First-principles data

- SrAl4 (I4/mmm, no. 139): r2SCAN heat of formation -0.26 eV/atom
- ScPdAl (Pnma): r2SCAN heat of formation -0.89 eV/atom
- In2AlPSb2 (I-4m2, no. 119): PBE heat of formation -0.15 eV/atom
- Li5NBr2 (Immm, no. 71): r2SCAN heat of formation -1.12 eV/atom
- Na2CuNbS4 (P-42m): r2SCAN heat of formation -1.08 eV/atom
- BaSF (Cmce, no. 64): r2SCAN heat of formation -2.92 eV/atom
- Mg2Ti2CO3 (R-3m, no. 166): PBEsol heat of formation -2.32 eV/atom
- MnHfO3 (Cmcm): r2SCAN+U heat of formation -3.03 eV/atom
- CaGa2 (R-3m, no. 166): PBEsol heat of formation -0.22 eV/atom [measured: CaGa2 (P63/mmc): formation enthalpy -116 kJ/mol (at 298 K, by liquid-gallium solution calorimetry)]
- PbMoO4 (Cmcm, no. 63): r2SCAN heat of formation -1.92 eV/atom [measured: PbMoO4 (wulfenite, I41/a): formation enthalpy -1051.9 kJ/mol (298.15 K)]
- DyAlO3 (Pnma, no. 62): HSE06 heat of formation -3.48 eV/atom [measured: formation enthalpy -1794.6 kJ/mol, or -3.72 eV/atom (perovskite, 298 K)]
- YTeSe (Cmcm, no. 63): r2SCAN+rVV10 heat of formation -1.65 eV/atom
- MgB2C2 (Pbcn, no. 60): r2SCAN heat of formation -0.20 eV/atom
- rock-salt ZnSe: PET-OMat-S (machine-learned potential) heat of formation -0.40 eV/atom [measured: ZnSe (F-43m): formation enthalpy -163 kJ/mol (298 K)]
- CsKTlAsS3 (P1): r2SCAN+rVV10 heat of formation -0.87 eV/atom
- Ca2ZnSi3 (Imm2, no. 44): r2SCAN heat of formation -0.49 eV/atom